First-principles data

* Al2NbTi (I-4m2, #119): r2SCAN ρ0λ within the basal plane 14.97 10⁻¹⁶ Ω m², (ρλ)_c 11.02 10⁻¹⁶ Ω m²
* Cs2MnS2 (Ibam, #72): PBE crystal density 3.84 g/cm³, cohesive energy 3.31 eV/atom
* Cs4Na2O (I4/mmm): PBE magnetization M 0.00 μB/atom
* Ru2Th (Fd-3m, #227): r2SCAN+rVV10 crystal density 13.09 g/cm³, decomposition energy ΔEd (compound minus competing phases) 51 meV/atom, cohesive energy 6.88 eV/atom, N(EF) 1.20 per eV per atom
* Li2Pb2Te3 (R-3m, #166): r2SCAN crystal density 6.39 g/cm³, decomposition energy ΔEd (compound minus competing phases) 18 meV/atom, cohesive energy 3.01 eV/atom
* ZnInGaTe4 (I-4): HSE06 calculated direct gap Eg^dir 1.44 eV
* Mo2TaW (Fm-3m, #225): EAM (force field) compression modulus 254 GPa
* SeTi (P63/mmc, #194): PBEsol crystal density 6.39 g/cm³, N(EF) 0.63 per eV per atom
* La2N6ReTa (R3, #146): r2SCAN+rVV10 decomposition energy ΔEd (compound minus competing phases) -23 meV/atom
* T2-Al2C2Mg (P-3m1, #164), at 8 GPa: PBEsol electron effective mass 0.35 mₑ
* Li3Ga2 (R-3m), +3.6% shear strain between [0001] and [11-20]: PBE mean density of states in a window of roughly ±0.2 eV centred on EF 0.180 states/eV per atom, direction-averaged ωp 5.710 eV, ρ0λ averaged over transport directions 15.21 10⁻¹⁶ Ω m²
* AgBr (Pm-3m, #221): HSE06 formation energy from the elements -0.31 eV/atom; vs expt.: AgBr (bromargyrite, Fm-3m): formation enthalpy -100.4 kJ/mol (298 K)
* AuCu3-type In3Y (Pm-3m, #221), (001)-plane biaxial strain: +1.5%, cell clamped out of plane: r2SCAN ρ0λ within the basal plane 12.08 10⁻¹⁶ Ω m², (ρλ)_c 10.49 10⁻¹⁶ Ω m², strain energy Es 5.006 meV/atom, mean in-plane stress σ∥ (positive = tensile) 2.077 GPa
* O4TiW (Pmmm, #47), (100)-plane biaxial strain: +3%, cell clamped out of plane: r2SCAN (remark: doubtful) strain energy Es 32.15 meV/atom
* tetragonal O5PV2: r2SCAN maximum local moment m_max 1.91 μ_B, net magnetization 0.65 T, magnitude of the spin polarization at the Fermi level 100 %, energy by which FM order is favored over the best competing order 8 meV per magnetic atom; vs expt.: O5PV2 (C2/c): ordered moment 1.4 μB (single crystal, for V, 4 K, single-crystal neutron diffraction); VP0.5O2.5 (alloy, C2/c): saturation moment per atom 0.0775 μB (2 K, magnetisation)
* BaCIr2 (P4/mmm, #123): r2SCAN magnetization M 0.00 μB/atom
* BrF10I2K3 (Cmmm, #65): PBE crystal density 2.32 g/cm³, cohesive energy 3.02 eV/atom
* WTiMoS6, sheet, +1% uniaxial strain in its plane, at right angles to a shortest lattice vector: PBE calculated bandgap energy 0.28 eV
* Li2MoO6Ti (R3, #146), in the Li2SnMoO6 lattice: PBE lowest optical phonon frequency at Γ (imaginary shown as negative) 144.0 1/cm, average ε∞ 5.603, polarization-averaged long-wavelength refractive index 2.367, linear birefringence (e-ray index minus o-ray index) -0.152
* BaHgS2 (R-3m, #166): HSE06 calculated direct gap Eg^dir 3.98 eV
* FeMnTi2 (P4/mmm, #123): r2SCAN (remark: doubtful) calculated bandgap energy 0.00 eV
* AsAu3Cs3Sb (R3m, #160): r2SCAN crystal density 6.86 g/cm³, cohesive energy 2.81 eV/atom
* B2 AlSc (Pm-3m, #221): r2SCAN compression modulus 82 GPa
* wurtzite GaN (P63mc), -1.5% biaxial strain in the (0001) plane: PBEsol lowest optical phonon frequency at Γ (imaginary shown as negative) 134.1 1/cm, Tr(κL)/3 at 300 K 249.7 W/mK, lattice thermal conductivity κ⊥ (normal to c) at 300 K 250.8 W/mK, c-axis lattice thermal conductivity at 300 K 247.5 W/mK, mean phonon thermal conductivity κph at 300 K, excluding phonon-isotope scattering 334.5 W/mK; vs expt.: GaN (P63mc): thermal conductivity 2 W/(cm K) (single crystal, 1e+18 carriers per cm³, in the basal plane, 298 K, n-type, laser flash), thermal conductivity 2 W/(cm K) (single crystal, 1e+18 carriers per cm³, along c, 298 K, n-type, laser flash); unstrained GaN (wurtzite, P63mc): thermal conductivity 2 W/(cm K)